Computed values

PET-OMAD-S+D3(BJ) (machine-learned potential) run on InGa6P3As4 (space group R3m), +2% (0001) biaxial strain finished: V/N = 22.3 Å^3/atom
GGA-PBEsol run on Na2Li2TiO4 (space group C2/m) finished: V/N = 10.9 Å^3/atom
r²SCAN run on Zr2NbGa2 (space group P4/mbm) finished: V/N = 18.9 Å^3/atom
r²SCAN run on Zr2Se2S (space group Immm) finished: V/N = 22.2 Å^3/atom
r²SCAN run on Ta2NiGe (space group P-1) finished: V/N = 15.2 Å^3/atom
LAK run on Ta2Nb2GeSi (space group P4mm) finished: V/N = 17.2 Å^3/atom
HSE06 run on ZnIn3AsSe4 (space group P1) finished: V/N = 28.3 Å^3/atom
revTPSS run on LaCoGe (space group P4/nmm) finished: V/N = 20.0 Å^3/atom; vs experiment: volume = 20.60 Å³/atom (diffraction)